Calculated properties

According to a learned potential, harmonic, on a structure that the potential relaxed and DFT didn't, ordered Mg₀.₇₅Zn₀.₂₅S in Pmn2₁, No. 31 has a lowest optical phonon at Γ (negative if imaginary) by a learned potential of 74 cm⁻¹, a highest phonon at Γ without the LO shift by a learned potential of 374 cm⁻¹, a lowest phonon among the waves that double the cell (negative if imaginary) by a learned potential of 56 cm⁻¹, a most imaginary phonon (negative, or 0 if there is none) by a learned potential of 0 cm⁻¹, a top of the phonon spectrum by a learned potential of 438 cm⁻¹ and a mean phonon frequency by a learned potential of 243 cm⁻¹.
At the r2SCAN+U+rVV10 level, Cr₂VO₆ in P2₁, No. 4 shows a volume of 9.6 Å³/atom.
At the DFT-r2SCAN level, In₂GaN₃ in Immm, No. 71 shows a lowest optical phonon at the zone centre (negative if imaginary) of -144.3 cm⁻¹.
According to DFT-PBEsol, cristobalite-type BPO4 in I-4 (+3% biaxial strain in the (100) plane, other dimensions held) has an energy relative to the unstrained cell of 11.04 meV/atom and a mean in-plane stress, positive in tension of 5.546 GPa.
According to DFT-PBE, a nanosheet of molybdenum disulphide (uniaxial ε = -1.5% along the shortest lattice translation) has an electron effective mass of 0.48 m_e.
At the DFT-HSE06 level, Na₃MnO₄F₂ in C2, No. 5 shows a calculated band gap of 3.29 eV.
At the DFT-r2SCAN level, MoSI in F4̄3m, No. 216 shows a volume of 23.9 Å³/atom.
At the r2SCAN+U linear response, Monte Carlo level, RbCoO₂ in I4̄2d, No. 122 (transition: Néel) shows a Néel temperature by linear response of 718 K.
At the r2SCAN+U level, Cs₃NiGeO₅ in P1̄, No. 2 (remark: the magnetic order is undecided) shows a largest atomic moment of 0.83 μB, a magnetisation of 0.05 T and a lead of parallel spins over the best other order of 0.0 meV per magnetic atom.
According to PET-OMat-S (machine-learned potential), MoSiC₂ in P4̄m2, No. 115 has a shear modulus (Hill average) of 53.88 GPa, a Young's modulus (Hill average) of 148.8 GPa, an elastic constant C11 of 283.9 GPa, an elastic constant C12 of 139.6 GPa, an elastic constant C13 of 174.6 GPa and an elastic constant C33 of 356.8 GPa.
According to r2SCANh, CaYH₅ in P4/mmm, No. 123 has a formation energy of -0.65 eV/atom.
At the DFT-r2SCAN level, VTaN2 in Imm2 (remark: without LO-TO splitting) shows a highest zone-center phonon of 664 cm-1.
According to DFT-r2SCAN, vanadium antimonate in I4₁md, No. 109 has a density of 5.96 g/cm³ and a cohesive energy of 5.17 eV/atom. Experimentally, VSbO4 (P42/mnm) has a density of 5980 kg/m³, or 5.98 g/cm³.
At the DFT-PBEsol level, NaCl-type magnesium telluride shows a calculated band gap of 0.43 eV. When MgTe (phase not stated) is measured, the band gap is 3.5 eV (approximate value).
According to r2SCAN+D4, averaged at 300 K, hafnium triselenide in P2₁/m, No. 11 has a mean hole mass of 0.81 mₑ. In experiments on it, the hole mass is 0.27 m_e (along b, nano-ARPES).
According to DFT-r2SCAN, NiPdTe in Pnma has a density of 9.66 g/cm³, a cohesive energy of 3.78 eV/atom and a states at Fermi level of 0.55 per eV per atom.
According to DFT-PBE, TaNbMo in P3m1, No. 156 has a density of states within about 0.2 eV of the Fermi level of 0.904 states/eV per atom.
According to r2SCAN+rVV10, MoO3·H2O in P21 has a depth of the polar well of 108.4 meV per atom.
At the GFN1-xTB (tight binding) level, c-boron arsenide ((001) biaxial strain, ε = -1.5%) shows a volume of 12.8 Å³/atom. When unstrained BAs (F-43m) is measured, the volume is 13.63 Å³/atom (diffraction).
According to DFT-r2SCAN, CaMgNi4 in F-43m has a density of 5.93 g/cm³, an energy above competing phases of 7 meV/atom, a cohesive energy of 3.87 eV/atom and a states at Fermi level of 0.71 per eV per atom.
According to DFT-r2SCAN, As₃P in R3̄m, No. 166 has a density of 3.85 g/cm³ and a cohesive energy of 2.97 eV/atom.
At the DFT-r2SCAN level, NaPt in P63/mmc shows a volume of 24.0 Å³/atom.
According to DFT-HSE06, CsRbMg2F6 in Fm-3m has a calculated least direct gap of 9.03 eV.
At the DFT-r2SCAN level, KSbTeO6 in P312 (temperature: 300) shows a lattice thermal conductivity in its best direction at 300 K by the Boltzmann equation in r2SCAN of 11.84 W/(m K), a lattice thermal conductivity in r2SCAN at 300 K in the worst direction of 1.21 W/(m K), a ratio of the lattice thermal conductivity in r2SCAN at 300 K in the best direction to that in the worst of 9.8, a mean lattice thermal conductivity with one isotope of each element at 300 K by the Boltzmann equation in r2SCAN of 8.41 W/(m K), a mean width of the phonons, as a share of their frequency, in r2SCAN at 300 K of 1.3 % and a share of the lattice thermal conductivity that is tunnelling between modes at 300 K by the Boltzmann equation in r2SCAN of 2 %.